First-principles data

Task: estimate the r2SCAN result for La₅Tc₂O₁₂ (C2/m).
Answer: calculated lowest direct bandgap 0.25 eV

Task: estimate the r2SCAN result for Pd₈GaGe₂ (C2/m).
Answer: incompressibility 160 GPa

Task: estimate the HSE06+D3 result for phosphorus(III) fluoride (Ama2).
Answer: density ρ 2.002 g cm⁻³, average nearest-neighbor distance 1.576 Å and average distance from the P site to its 3 nearest neighbors 1.576 Å

Task: estimate the r2SCAN+D3(BJ) result for ZrTe3 (P21/m).
Answer: lattice parameter a 5.909 Å, b-axis lattice constant 3.929 Å, unit-cell parameter c 10.19 Å, density ρ 6.713 g cm⁻³, average nearest-neighbor distance 2.895 Å and angle β between the conventional lattice vectors a and c 97.49 degrees
In the lab, it shows a = 5.892, b = 3.923, c = 10.097 Å (powder X-ray diffraction, on the paper's own axes) and a density of 6970 kg/m³, or 6.97 g/cm³.

Task: estimate the r2SCAN result for BaRuZn₃ (Imma).
Answer: imaginary part of the interband dielectric function at 3 eV 7.9 and imaginary part of the interband dielectric function at 5 eV 6.0

Q: What does r2SCAN give for ZrAu₆In (Pmm2)?
A: The imaginary part of the interband dielectric function at 3 eV is 15 and the imaginary part of the interband dielectric function at 5 eV is 6.8.

Task: estimate the r2SCAN result for Sc₆Co₂In (Immm).
Answer: incompressibility 74 GPa

Q: What does r2SCAN+rVV10 give for La₅SbSe₄ (I4/mmm)?
A: The plasma frequency is 4.29 eV, the Fermi velocity vF (rms) is 6.39 ×10⁵ m/s, the ρ0λ product is 17.9 ×10⁻¹⁶ Ω m², the plasma frequency along the direction where it is lowest is 4.10 eV, the plasma frequency along the direction where it is highest is 4.38 eV and the best-axis ρλ is 16.6 ×10⁻¹⁶ Ω m².

Q: What does r2SCAN give for the ZrB₂/diamond(100) metal-semiconductor junction?
A: The interface energy per unit area is 4.69 J/m².

Q: What does PET-OMat-S (machine-learned potential) give for Hf₂VNi₃ (R3̄m)?
A: The E_f is -0.4 eV/atom.

Task: estimate the HSE06 result for Ag₂InGaTe₂Se₂ (C2).
Answer: calculated band-gap energy 1.1 eV

Task: estimate the r2SCAN result for Y₆Rh₂Al (Immm).
Answer: imaginary part of the interband dielectric function at 3 eV 11 and imaginary part of the interband dielectric function at 5 eV 5.8

Q: What does r2SCAN give for ZnAuF₆ (P2₁/c)?
A: The Curie–Weiss temperature is -16 K.

Q: What does r2SCAN give for Rh₆Zn₅Ga (Cmmm)?
A: The unscreened Drude plasma energy is 6.69 eV, the minimum principal-axis bare plasma energy ħω_p,min is 6.59 eV, the energy of the lowest-lying plasmon is 15.94 eV, the fraction of incident sunlight absorbed by an opaque specimen is 37 %, the visible light transmittance of a 10 nm film is 30 % and the energy width ΔE of the hyperbolic window is 0.00 eV.

Q: What does r2SCAN+rVV10 give for BaMgCdAs₂ (P3m1)?
A: The magnitude of the Mg quadrupole coupling constant is 0.255 MHz, the maximum magnesium nuclear quadrupole resonance (NQR) frequency is 0.077 MHz, the principal EFG component Vzz at the Cd site is 0.49 ×10²¹ V/m² and the quadrupole asymmetry parameter for cadmium is 0.00.

Task: estimate the r2SCAN+U shifted to the HSE06 gap result for Na₃VSi₄O₁₁·H₂O (P1̄).
Answer: direct absorption onset at α = 1 μm⁻¹ 3.55 eV, calculated offset of the absorption onset above the band gap 0.15 eV, direct absorption onset at α = 10 μm⁻¹ 5.94 eV, direct-transition absorption coefficient α(589 nm) 0.00 per μm and maximum theoretical PV efficiency for a 0.5-micrometer-thick absorber (direct absorption only) 0.5 %

Task: estimate the r2SCAN result for the (10-11) surface of Ca3Mg2Cu2As4 (P-3m1) (ending in As over Ca).
Answer: surface formation energy 1.0 J/m²

Task: estimate the r2SCAN+rVV10 result for RbPbBeBr₅ (C2/c).
Answer: principal EFG component Vzz at the Be site -0.036 ×10²¹ V/m², quadrupole asymmetry parameter for beryllium 0.25, magnitude of the Be quadrupole coupling constant 0.045 MHz and maximum beryllium nuclear quadrupole resonance (NQR) frequency 0.023 MHz

Q: What does r2SCAN+rVV10 give for cubic ScSe(100) deposited on cubic Pt(100)?
A: The work of separation W_sep is 3.75 J/m², the d_min (film–substrate) is 2.76 Å and the CPD is -2.86 eV.

Q: What does r2SCAN with HSE06 band edges give for the magnesium self-interstitial in ordered Mg₀.₂₅Zn₀.₇₅O (Pmn2₁) (growth conditions giving the lowest defect formation energy) (remark: further charges may be stable)?
A: The formation energy for EF in the middle of the band gap is 1.12 eV.

Task: estimate the r2SCAN shifted to the HSE06 gap result for LaY₃S₆ (P2₁/m).
Answer: calculated offset of the absorption onset above the band gap 0.74 eV, direct absorption onset at α = 10 μm⁻¹ 3.70 eV, direct-transition absorption coefficient α(589 nm) 0.017 per μm and maximum theoretical PV efficiency for a 0.5-micrometer-thick absorber (direct absorption only) 7.8 %

Q: What does r2SCAN + SOC give for Rb2TiSi6O15 (Cc)?
A: The band gap Eg including spin-orbit coupling (r2SCAN) is 4.16 eV.

Task: estimate the r2SCAN result for TaW (Fd3̄m).
Answer: incompressibility 259 GPa

Q: What does PBEsol give for RbReCl₆ (R3̄) (+1% (101̄0) biaxial strain)?
A: The net spin moment is 0.2 μ_B/atom.